DFT results

amorphous Ta76Ni12Si12 by r²SCAN (remark: a learned potential made the glass) -> electronic DOS g(EF) 0.74 per eV per atom, noninteracting Sommerfeld coefficient 2.0 ×10⁻⁴ k_B/K per atom
Al3PtSc3Sn2 (P-62m, hexagonal) by r²SCAN -> distance to the convex hull 27 meV/atom, cohesive energy (E_coh) 4.69 eV/atom, electronic DOS g(EF) 0.53 per eV per atom, band value of the electronic specific heat coefficient 11.25 mJ/(mol K²), crystallographic density Dx 6.11 g cm⁻³, SOC-corrected formation energy -0.790 eV/atom
CCoLa2 (Pmmn, orthorhombic) by r²SCAN -> distance to the convex hull 76 meV/atom, cohesive energy (E_coh) 5.16 eV/atom, electronic DOS g(EF) 0.62 per eV per atom, band value of the electronic specific heat coefficient 5.84 mJ/(mol K²), crystallographic density Dx 6.27 g cm⁻³
Sc4Mn3Al16 (P4/mmm) by r²SCAN -> distance to the convex hull 101 meV/atom, cohesive energy (E_coh) 3.95 eV/atom, electronic DOS g(EF) 0.36 per eV per atom, band value of the electronic specific heat coefficient 19.8 mJ/(mol K²), crystallographic density Dx 3.29 g cm⁻³
Ga2Zr (Cmmm, orthorhombic) by r²SCAN -> distance to the convex hull 26 meV/atom, cohesive energy (E_coh) 4.41 eV/atom, electronic DOS g(EF) 0.31 per eV per atom, band value of the electronic specific heat coefficient 2.19 mJ/(mol K²), crystallographic density Dx 7.21 g cm⁻³
CrO12P4 (C2/c, monoclinic) by r²SCAN+U -> distance to the convex hull 82 meV/atom, electronic DOS g(EF) 0.08 per eV per atom, band value of the electronic specific heat coefficient 3.1 mJ/(mol K²), crystallographic density Dx 2.94 g cm⁻³
FeMgSc2 (P4/mmm, tetragonal) by PBEsol+DMFT -> electronic specific-heat coefficient γ 5.064 mJ/(mol K²)
BTa4Te8 (Pbam, orthorhombic) by r²SCAN+rVV10 -> CV at 50 K 125 J/(mol K), CV at 100 K 228 J/(mol K), CV at 200 K 283 J/(mol K), CV at 298 K 302 J/(mol K), CV at 600 K 317 J/(mol K), CV at 1000 K 321 J/(mol K)
SrCa2MgAg4 (R-3m) by r²SCAN -> distance to the convex hull 69 meV/atom, cohesive energy (E_coh) 2.61 eV/atom, electronic DOS g(EF) 0.56 per eV per atom, band value of the electronic specific heat coefficient 10.48 mJ/(mol K²), crystallographic density Dx 5.19 g cm⁻³
Mo3NbTaW (Cmm2, orthorhombic) by PBEsol+DMFT -> electronic specific-heat coefficient γ 8.094 mJ/(mol K²)
tetragonal IrTi by PBEsol+DMFT -> electronic specific-heat coefficient γ 5.514 mJ/(mol K²)
AsPV (C2/m, monoclinic) by PET-OMAD-S (machine-learned potential) -> lowest zone-center optical phonon frequency (negative if imaginary) 158.6 cm-1, average linear CTE at 300 K 7.011 ppm/°C, mode-averaged Grüneisen parameter at T = 300 K 1.157, isobaric heat capacity at 300 K 66.18 J/(mol K), entropy S at T = 298.15 K 69.75 J/(mol K)
CoU (I213, cubic) by r²SCAN, quasi-harmonic to first order, at constant pressure, with the electrons' part, if any -> constant-pressure heat capacity Cp at 300 K computed with the r2SCAN functional 50.2 J/(mol K)
NiO5Ti2 (C2/c, monoclinic) by r²SCAN+U -> vib. entropy (50 K) 4.0 J/(mol K), vib. entropy (100 K) 23.2 J/(mol K), vib. entropy (200 K) 79.2 J/(mol K), vib. entropy (298 K) 131.2 J/(mol K), vib. entropy (600 K) 249.6 J/(mol K), vib. entropy (1000 K) 346.4 J/(mol K)
NiPt (Pm-3m, cubic), double counting: fixed, bands: pbesol, kelvin: 600 by PBEsol+DMFT at 600 K with a fixed double counting, paramagnetic -> energy gap from paramagnetic DMFT 0.0 eV, m*/m_band (DMFT) 1.42, linear specific-heat coefficient γ (DMFT, per f.u.) 13.4 mJ/(mol K²), maximum persistent local magnetic moment along one axis in the paramagnetic state (DMFT) 0.28 μB, largest instantaneous local magnetic moment along one axis from DMFT 1.07 μB [expt.: Pt0.5Ni0.5 (alloy, disordered fcc, Fm-3m): band gap 0 eV (a metal, no gap), Sommerfeld coefficient 12.81 mJ/(mol K²) (polycrystal, disordered, low-temperature specific heat)]
BiInS2 (R-3m, rhombohedral) by r²SCAN+rVV10 -> vib. entropy (50 K) 33.2 J/(mol K), vib. entropy (100 K) 77.6 J/(mol K), vib. entropy (200 K) 138.0 J/(mol K), vib. entropy (298 K) 176.0 J/(mol K), vib. entropy (600 K) 244.4 J/(mol K), vib. entropy (1000 K) 295.2 J/(mol K)
InNbO4 (C2/m, monoclinic) by r²SCAN -> vib. entropy (50 K) 7.8 J/(mol K), vib. entropy (100 K) 30.0 J/(mol K), vib. entropy (200 K) 79.2 J/(mol K), vib. entropy (298 K) 120.6 J/(mol K), vib. entropy (600 K) 210.0 J/(mol K), vib. entropy (1000 K) 282.6 J/(mol K)
CaLa4Mg5 (P4/mmm) by r²SCAN -> distance to the convex hull 7 meV/atom, cohesive energy (E_coh) 2.75 eV/atom, electronic DOS g(EF) 0.81 per eV per atom, band value of the electronic specific heat coefficient 19.0 mJ/(mol K²), crystallographic density Dx 3.77 g cm⁻³
Co3Ni8O32P8Sn (P1, triclinic) by a learned potential, harmonic, on a structure that the potential relaxed and DFT didn't -> first phononic band gap edge ratio from a machine-learned interatomic potential (upper/lower, 1 when there is no gap) 1.05, ZPE (MLIP) 87.4 meV/atom, vibrational entropy at 298 K from a machine-learning potential 858 J/(mol K)
TiCuSb (I4/mmm) by PBEsol+DMFT -> electronic specific-heat coefficient γ 4.611 mJ/(mol K²)
Cr2MnRh6 (C2/m, monoclinic) by r²SCAN -> distance to the convex hull 31 meV/atom, cohesive energy (E_coh) 4.94 eV/atom, electronic DOS g(EF) 0.83 per eV per atom, band value of the electronic specific heat coefficient 17.64 mJ/(mol K²), crystallographic density Dx 10.52 g cm⁻³
AsPdZr (P-62m, hexagonal) by r²SCAN -> distance to the convex hull 56 meV/atom, cohesive energy (E_coh) 5.20 eV/atom, electronic DOS g(EF) 0.67 per eV per atom, band value of the electronic specific heat coefficient 4.77 mJ/(mol K²), crystallographic density Dx 8.73 g cm⁻³
Fr2TlF3 (Cmcm) by r²SCAN -> CV at 50 K 87.0 J/(mol K), CV at 100 K 122.4 J/(mol K), CV at 200 K 141.0 J/(mol K), CV at 298 K 145.8 J/(mol K), CV at 600 K 148.8 J/(mol K), CV at 1000 K 149.4 J/(mol K)
Ge2NbO6 (P-31m, trigonal) by PBEsol+DMFT -> electronic specific-heat coefficient γ 21.636 mJ/(mol K²)
Y6RhS4 (Cmcm) by r²SCAN -> distance to the convex hull 0.0 meV/atom, cohesive energy (E_coh) 5.65 eV/atom, electronic DOS g(EF) 0.43 per eV per atom, band value of the electronic specific heat coefficient 11.1 mJ/(mol K²), crystallographic density Dx 5.09 g cm⁻³
Ag4La5Pt (P4/mmm, tetragonal) by r²SCAN -> distance to the convex hull 37 meV/atom, cohesive energy (E_coh) 4.12 eV/atom, electronic DOS g(EF) 0.84 per eV per atom, band value of the electronic specific heat coefficient 19.9 mJ/(mol K²), crystallographic density Dx 8.10 g cm⁻³, SOC-corrected formation energy -0.436 eV/atom
O13S4Sr (C2/c, monoclinic) by r²SCAN -> CV at 50 K 72 J/(mol K), CV at 100 K 140 J/(mol K), CV at 200 K 229 J/(mol K), CV at 298 K 286 J/(mol K), CV at 600 K 378 J/(mol K), CV at 1000 K 418 J/(mol K)
Hf2TiNi3PdAs4 (Pm) by r²SCAN -> distance to the convex hull 24 meV/atom, cohesive energy (E_coh) 5.05 eV/atom, electronic DOS g(EF) 0.17 per eV per atom, band value of the electronic specific heat coefficient 4.3 mJ/(mol K²), crystallographic density Dx 9.28 g cm⁻³, SOC-corrected formation energy -0.777 eV/atom
AuSn3Te4 (R3m, rhombohedral) by r²SCAN+rVV10 -> distance to the convex hull 47 meV/atom, cohesive energy (E_coh) 3.21 eV/atom, electronic DOS g(EF) 0.37 per eV per atom, band value of the electronic specific heat coefficient 6.96 mJ/(mol K²), crystallographic density Dx 7.12 g cm⁻³, SOC-corrected formation energy -0.175 eV/atom
CGeTi2 MAX phase (P63/mmc, hexagonal) by r²SCAN with the coupling to phonons -> electronic specific heat coefficient γ calculated with r2SCAN 5.43 mJ/(mol K²) [expt.: Sommerfeld coefficient 4.8 mJ/(mol K²) (at low temperatures, from the heat capacity)]
Al8Mn4Nd (I4/mmm, tetragonal) by r²SCAN -> distance to the convex hull 9 meV/atom, electronic DOS g(EF) 0.32 per eV per atom, band value of the electronic specific heat coefficient 9.9 mJ/(mol K²), crystallographic density Dx 4.67 g cm⁻³, net non-4f magnetic moment 0.00 μB per formula unit
AlFeRuTi(110) surface (F-43m, cubic), 4.2 Å thick film by PBEsol+DMFT -> electronic specific-heat coefficient γ 36.408 mJ/(mol K²)